Computed values

[r2SCAN+rVV10 shifted to the HSE06 gap] P11H3 (Cm): static refractive index n(0) = 2.72, ion-clamped dielectric constant = 7.40, RI at 589 nm = 3.00, long-wavelength refractive-index anisotropy = 0.164, birefringence at 589 nm = 0.259, direct optical absorption onset E_onset at 1 μm⁻¹ = 2.25 eV
[HSE06] Ruddlesden-Popper barium orthostannate, +4.5% shear, axes [110] and [001]: average nearest-neighbor distance = 2.230 angstrom, min. Sn–1NN distance = 2.060 angstrom, d_max from Sn to its first coordination shell = 2.078 angstrom
[r2SCAN] Rb2Cd3ZnF12 (R-3m): average Bader volume of Rb = 30.3 Å³, average Bader volume of Cd = 13.7 Å³, average Bader volume of Zn = 7.3 Å³, average Bader volume of F = 16.3 Å³
[HSE06] BaV3O8 (P2_1/m), (001) slab, O-terminated, with Ba beneath, from the bulk band edges: surface electron affinity (EA) = 2.70 eV
[r2SCAN] NbMnGe (Pnma): elastic tensor component C44 = 111 GPa, elastic tensor component C55 = 84.8 GPa, elastic tensor component C66 = 148 GPa
[N12-SX] boron nitride (BN) (Fmm2), +1.5% shear, axes [100] and [010] (remark: doubtful: the k-points may have missed a band edge, or a crossing of bands): calculated direct gap E_g,dir = 6.006 eV; vs measured: BN (hexagonal (layered), P63/mmc): smallest direct gap = 6.42 eV (film, 300 K, photocurrent excitation spectroscopy)
[r2SCAN] La2CuIn3 (Pmm2): La 5d partial density of states at the Fermi level per eV per La atom = 1.00, La 4f partial density of states at the Fermi level per eV per La atom = 0.075, Cu 3d partial density of states at the Fermi level per eV per Cu atom = 0.096, In 5s partial density of states at the Fermi level per eV per In atom = 0.013, In 5p partial density of states at the Fermi level per eV per In atom = 0.34
[PBEsol] RuFeRhGa (F-43m): density of states within about 0.2 eV of the Fermi energy = 0.556 states/eV per atom, mean Fermi speed = 3.284 10⁵ m/s, degree of spin polarisation around E_F = 70.17 %, Hill shear modulus = 105.7 GPa, Young's modulus (Voigt–Reuss–Hill average) = 275.5 GPa, C11 = 333.8 GPa